GGA-PBEsol gives VWRh6 in P4/mmm a lowest optical phonon frequency at Γ (imaginary shown as negative) of 107.6 1/cm, an ab-plane electron-phonon resistivity at 300 K of 10.83 μΩ·cm, a phonon-limited resistivity along the c axis at 300 K of 10.85 μΩ·cm, a λ of 0.292 and an electronic mean free path at T = 300 K of 9.628 nm. r²SCAN predicts that YHf2F11 in Ibam has a one-dimensional rms displacement of Y atoms at 298 K of 0.066 Å, a one-dimensional rms displacement of Hf atoms at 298 K of 0.063 Å and a one-dimensional rms displacement of F atoms at 298 K of 0.129 Å. r2SCAN with HSE06 band edges predicts that an oxygen-site vacancy (V_O) in Cs3IO5 in #63 (Wyckoff position 8g (0.19, 0.75, 0.25)) (remark: further charges may be stable) has an emission FWHM at 300 K for electron capture in charge state +1 of 0.66 eV. r²SCAN predicts that Y3Rh3InSn2 in Amm2 has a G-modulus of 33.8 GPa, an E of 92.1 GPa, a ν of 0.36, a theoretical density of 8.14 g cm⁻³, a B of 111 GPa and a universal anisotropy index (5G_V/G_R + K_V/K_R − 6) of 1.1. r²SCAN gives D024 Pd3Ti in #194 a bare conduction-electron plasma energy E_p of 2.37 eV, a minimum Drude plasma frequency over polarization directions of 2.29 eV, a lowest-energy plasmon of 9.32 eV, a fraction of incident sunlight absorbed by an opaque specimen of 37 %, a visible transmittance T_vis at a film thickness of 10 nm of 9 % and a hyperbolic bandwidth of 0.00 eV. r²SCAN predicts that BaB2Se4 in #87 has a Pugh's ratio B/G of 3.13, a longitudinal speed of sound of 2.87 km s⁻¹, a transverse wave speed c_T of 1.36 km s⁻¹, an average acoustic velocity of 1.53 km s⁻¹, a Debye temperature of 157 K and a minimum lattice thermal conductivity of 0.37 W/mK. r²SCAN predicts that MgTlIO6 in #149 has a formation energy per atom of -1.07 eV/atom. r2SCAN+rVV10 predicts that C3H5NO2SZn in #19 has an energy separation ΔE to the next valence band of 0.04 eV. r²SCAN gives CrRh3 intermetallic in #221 an absorptive part of the interband relative permittivity at 0.5 eV of 186, an absorptive part of the interband relative permittivity at 0.75 eV of 95, an absorptive part of the interband relative permittivity at 1 eV of 65, an absorptive part of the interband relative permittivity at 1.25 eV of 51, an absorptive part of the interband relative permittivity at 1.5 eV of 42 and an absorptive part of the interband relative permittivity at 2 eV of 25. PET-MAD-S 1.6+D3(BJ) (machine-learned potential) predicts that barium fluosilicate in #225 has a cell volume per atom of 19.6 Å3/atom. In experiments on BaSiF6 (R-3m), the volume is 13.08 Å³/atom (diffraction). r²SCAN gives Ag4Zn3In in Immm a cell volume per atom of 16.8 Å3/atom. HSE06 with spin–orbit coupling gives lithium monophosphide in #14 an intrinsic electrical conductivity in the most conductive direction divided by the relaxation time at 900 K of 0.0012 ×10¹⁸ per Ω m s, a second-largest principal value of intrinsic σ/τ at 900 K of 0.0011 ×10¹⁸ per Ω m s and an undoped σ/τ along the least conducting axis at 900 K of 0.00042 ×10¹⁸ per Ω m s. GGA-PBEsol gives Mn2FeGa intermetallic in #123 a near-Fermi-level density of states (DOS, window half-width ≈ 0.2 eV) of 0.827 states/eV per atom, a mean magnitude of the group velocity on the Fermi surface of 2.530 10⁵ m/s, a spin polarisation in the vicinity of the Fermi level of -0.41 %, a largest single-site spin moment (m_max) of 1.920 μ_B, a magnetocrystalline anisotropy energy (MAE, easy axis positive) of 0.118 meV atom⁻¹ and a uniaxial magnetocrystalline anisotropy constant K_u (positive for easy axis) of 1.627 MJ/m³. r²SCAN gives Ta14NbRh in Cmmm a bulk modulus K of 207 GPa. r²SCAN predicts that a substitutionally disordered alloy of CuIn0.875Ga0.125Se2 in #122 has a mean separation between nearest-neighbor indium and selenium atoms of 2.62 Å and a mean separation between nearest-neighbor gallium and selenium atoms of 2.46 Å. r²SCAN gives the KDyC2O6(001) surface in #15 (O termination above O and O) a perpendicular relaxation of the outermost oxygen atoms away from the slab's central plane of 0.03 Å. r²SCAN gives BaIrSi2 (barium iridium silicide) in #166 a bare conduction-electron plasma energy E_p of 4.41 eV, a minimum Drude plasma frequency over polarization directions of 3.05 eV, a lowest-energy plasmon of 12.95 eV, a Q_LSP (−ε′/ε″) at 633 nm of 0.53, a fraction of incident sunlight absorbed by an opaque specimen of 47 % and a visible transmittance T_vis at a film thickness of 10 nm of 56 %. r²SCAN predicts that Y4Ni3Pd in Pm has an elastic constant C11 of 106 GPa, an elastic constant C12 of 87.4 GPa, an elastic constant C13 of 54.0 GPa, an elastic constant C22 of 106 GPa, an elastic constant C23 of 82.5 GPa and an elastic constant C33 of 99.8 GPa. r2SCAN+rVV10 gives Sn4SbSe3 in #139 an absorptive part of the interband relative permittivity at 0.5 eV of 38, an absorptive part of the interband relative permittivity at 0.75 eV of 35, an absorptive part of the interband relative permittivity at 1 eV of 39, an absorptive part of the interband relative permittivity at 1.25 eV of 44, an absorptive part of the interband relative permittivity at 1.5 eV of 44 and an absorptive part of the interband relative permittivity at 2 eV of 33. r2SCAN+rVV10 predicts that molybdenum tetrafluoride oxide in #14 has an elastic constant C44 of 9.9 GPa, an elastic constant C55 of 8.7 GPa, an elastic constant C66 of 12.0 GPa, an elastic constant C15 of 1.6 GPa, an elastic constant C25 of -1.4 GPa and an elastic constant C35 of -0.4 GPa. r2SCAN with spin–orbit coupling gives electrons in SrAu2GeSe4 in I222 (remark: The undoped crystal's own electrons and holes change the coefficient by 10 μV/K or more up to 10¹⁸ per cm³ at 900 K, and the second set's often at heavier doping and lower temperature too. Those values hang on the gap, and on giving electrons and holes the same relaxation time. r2SCAN usually makes a gap too narrow. HSE06 gives these bands a gap of 1.11 eV) a Seebeck coefficient at 900 K and a carrier concentration of 1e+18 cm⁻³ of -311 μV K⁻¹, a Seebeck coefficient at 900 K and a carrier concentration of 1e+19 cm⁻³ of -392 μV K⁻¹, a Seebeck coefficient at 900 K and a carrier concentration of 1e+20 cm⁻³ of -216 μV K⁻¹ and a Seebeck coefficient at 900 K and a carrier concentration of 1e+21 cm⁻³ of -93 μV K⁻¹. WC gives Hf2GaN (hafnium gallium nitride) in #194 (+1.5% strain along [1-100], no Poisson relaxation) (remark: doubtful) a near-Fermi-level density of states (DOS, window half-width ≈ 0.2 eV) of 0.306 states/eV per atom. r²SCAN gives Au2GeSb in Pmmn an avg. Bader charge (Au) of -0.46 e, an avg. Bader charge (Ge) of 0.47 e and an avg. Bader charge (Sb) of 0.45 e. r²SCAN gives cubic lead(II) zirconate an electron effective mass of 0.30 mₑ.